Computed values

monoclinic ScGa2O6B (#11) by PBEsol => calculated smallest direct gap 3.55 eV
tetragonal NbRhO4 (#109) by HSE06 => calculated smallest direct gap 2.52 eV
rhombohedral RhTe6Cl3 (#167) by r2SCAN+rVV10 => calculated smallest direct gap 1.38 eV
chalcopyrite silver gallium ditelluride by HSE06 => calculated smallest direct gap 1.24 eV; vs experiment: band gap 1.36 eV
BiInTeSe2 (R3m) by r2SCAN => calculated smallest direct gap 1.41 eV
rhombohedral AlSiCN (#160) by r2SCAN+D4 => calculated smallest direct gap 2.92 eV
trigonal ReVCl6 (#162) by HSE06 => calculated smallest direct gap 1.34 eV, ρ 2.97 g/cc
rhombohedral GeSbSe2Br (#160) by HSE06 => calculated smallest direct gap 0.82 eV, calculated band gap with SOC 0.53 eV